Compound; Space group; System; measured; Theory; Remark; Result
MnPt5Sn; P4/mmm; -; -; r2SCAN meta-GGA; -; "largest atomic moment 4.07 μB; magnetisation 0.43 T; size of the spin polarisation at Fermi level 12 %; lead of parallel spins over the best other order 52 meV per magnetic atom"
MgBePb2P4; I-4; -; -; r2SCAN meta-GGA; -; "density 5.048 g/cm³; mean distance to the nearest neighbour 2.348 Å; lattice constant a 5.687 Å; lattice constant c 11.63 Å; mean distance from the Pb site to its 4 nearest neighbours 2.625 Å"
KGdBeSe3; Cmcm; -; -; r2SCAN+rVV10; -; distance to the next valence band of its spin 0.00 eV
TlBa4Bi3O12; C2/m; -; -; r2SCAN meta-GGA; -; "electrons per atom (filled shells, Tl 6s) 0.8; band centre from the Fermi level (filled shells, Tl 6s) -6.25 eV; electrons per atom (filled shells, Tl 6p) 0.7; band centre from the Fermi level (filled shells, Tl 6p) -4.04 eV; electrons per atom (filled shells, Ba 5p) 5.9; band centre from the Fermi level (filled shells, Ba 5p) -11.90 eV"
W2Si; Fddd; -; -; r2SCAN meta-GGA; -; "interband ε2 (3 eV) 18; interband ε2 (5 eV) 11"
SrCr(AsO4)2; C2/m; -; -; r2SCAN+U; -; "field gradient Vzz (Sr) -9.20 ×10²¹ V/m²; field gradient's asymmetry (Sr) 0.31; quadrupole coupling size (Sr) 67.8 MHz; highest NQR line (Sr) 11.2 MHz; field gradient Vzz (Cr) 7.23 ×10²¹ V/m²; field gradient's asymmetry (Cr) 0.79"
calcite-type GaBO3; R-3c; -; -; r2SCAN meta-GGA; -; "electron Frohlich coupling 2.05; electron polaron binding 165 meV; electron polaron mass 0.89 m_e; mean longitudinal polar phonon 80 meV"
CaMn2Bi2; P-3m1; -; ordered moment 3.85 μB (trigonal CaAl2Si2-type, for Mn, neutron diffraction); DFT (PBEsol); -; largest spin moment on one atom 3.920 μB
BaAg2SiTe2Se2; C2; -; -; r2SCAN+rVV10; -; "electrons per atom (filled shells, Ag 4d) 9.9; band centre from the valence band top (filled shells, Ag 4d) -4.54 eV; electrons per atom (filled shells, Ba 5p) 6.0; band centre from the valence band top (filled shells, Ba 5p) -13.98 eV; electrons per atom (filled shells, Si 3p) 2.4; electrons per atom (filled shells, Te 5s) 1.8"
RbHoSe4; P4/nbm; -; -; r2SCAN+rVV10; 4f levels left out; calculated least direct gap 1.59 eV
GdBi2O4Cl(114) slab; P4/mmm; BiO2 termination above GdCl, from the bulk band edges; -; HSE06 hybrid DFT; -; surface electron affinity 3.79 eV
Ca2CoRhO6; P-1; -; -; HSE06 hybrid DFT; -; calculated band gap 0.43 eV
Cu2Sn3; P63/mmc; -; -; r2SCAN meta-GGA; -; "wavelength (dip in reflectance) 440 nm; reflectance (dip in reflectance) 70 %"
MgRhPt2; Cmmm; -; -; r2SCAN meta-GGA; -; "reflectance (450 nm) 63 %; reflectance (550 nm) 69 %; reflectance (633 nm) 72 %; reflectance (650 nm) 73 %"
Cs2YMn3Cl12; R-3m; -; -; r2SCAN+U+rVV10; -; site moments (Mn) 4.26 μB
Ca2Cu3InGa4; P-4m2; -; -; r2SCAN meta-GGA; -; "electrons per atom (filled shells, Cu 3d) 9.7; band centre from the Fermi level (filled shells, Cu 3d) -3.28 eV; electrons per atom (filled shells, In 5s) 1.0; band centre from the Fermi level (filled shells, In 5s) -6.35 eV; electrons per atom (filled shells, In 5p) 2.4; band centre from the Fermi level (filled shells, In 5p) -3.60 eV"
AlSiS3; R-3; -; -; r2SCAN+rVV10; -; volume 19.2 Å³/atom
tetragonal SrCuO2; -; -; -; SCAN; -; volume 13.2 Å³/atom
Tl2RaGeTe4(100) slab; P-421c; -; -; r2SCAN meta-GGA; -; surface energy 0.20 J/m2
CaAg2NpCl8; P2/m; -; -; r2SCAN+rVV10 shifted to the HSE06 gap; -; "calculated onset above band gap 0.04 eV; onset of direct absorption at 10 per μm 3.09 eV; direct absorption at 589 nm 0.00 per μm; efficiency of an ideal solar cell 0.5 μm thick by direct absorption 18.5 %"
CoNiAgAl; Pmm2; -; -; PET-OMat-S (machine-learned potential); -; volume 13.3 Å³/atom
AgZn2AlTe4; I-42m; -; -; Boltzmann equation in r2SCAN; -; "share of the lattice thermal conductivity that is tunnelling between modes at 300 K by the Boltzmann equation in r2SCAN 1.82 %; ratio of the best direction's lattice thermal conductivity to the worst's at 300 K by the Boltzmann equation in r2SCAN 1.12; lattice thermal conductivity in r2SCAN at 300 K in the worst direction 4.17 W/(m K); mean width of the phonons, as a share of their frequency, at 300 K by the Boltzmann equation in r2SCAN 1.35 %; mean lattice thermal conductivity at 300 K by the Boltzmann equation in r2SCAN 4.51 W/(m K)"
Al on CdSe(10-10); -; -; Al on CdSe: Schottky barrier for electrons 0.36 eV (n-type); r2SCAN with HSE06 band edges; "this method failed a lab check: a barrier's change between two contacts on one III–V crystal; this method failed a lab check: a barrier's change between two nitrides or other such compounds on Si or Ge"; "electron barrier -0.26 eV; hole barrier 1.68 eV"
LaMg2TaN4; Pmn21; at 600 K; -; r2SCAN meta-GGA; -; "cubic forces at classical thermal displacements percent of harmonic 22; four phonon percent of heat carrying phonons scattering 6; tunnelling percent of conductivity 7"
α-CoV2O6; -; at 600 K; -; r2SCAN+U; -; "lattice thermal conductivity 2.8 W/(m K); isotopically pure lattice thermal conductivity 2.8 W/(m K); lattice thermal conductivity in 100 nm grains 2.6 W/(m K); lattice thermal diffusivity 0.84 mm²/s; isochoric heat capacity 3.36 MJ/(m³ K); heat capacity weighted anharmonic linewidth percent of frequency 7.4"
CoZr2SnTe2; P-4m2; -; -; r2SCAN meta-GGA; -; formation energy -0.56 eV/atom
ScNi8; I4/mmm; -; -; r2SCAN meta-GGA; -; "nearest neighbours (Ni–Ni) 2.42 Å; nearest neighbours (Sc–Ni) 2.57 Å"
Zr2TiC3; P-3m1; -; -; r2SCAN meta-GGA; -; formation energy -0.94 eV/atom
ZrV2O4; Imma; on the lattice of TiV2O4; -; HSE06 hybrid DFT; -; lowest optical phonon at the zone centre (negative if imaginary) 109.6 cm⁻¹
spinel LiCrGeO4; Imma; -; -; r2SCAN+U; -; "field gradient Vzz (Li) -0.027 ×10²¹ V/m²; field gradient's asymmetry (Li) 0.31; quadrupole coupling size (Li) 0.026 MHz; highest NQR line (Li) 0.013 MHz; field gradient Vzz (Cr) 2.48 ×10²¹ V/m²; field gradient's asymmetry (Cr) 0.63"
PbHfO4; Cmmm; -; -; r2SCAN meta-GGA; -; formation energy -2.35 eV/atom
Cu2O; Pn-3m; +4.5% shear strain between [110] and [001]; unstrained Cu2O (Pn-3m): band gap 2.02 eV; HSE06 hybrid DFT; -; "calculated smallest direct gap 1.912 eV; energy relative to the unstrained cell 1.088 meV/atom; shear stress 0.601 GPa"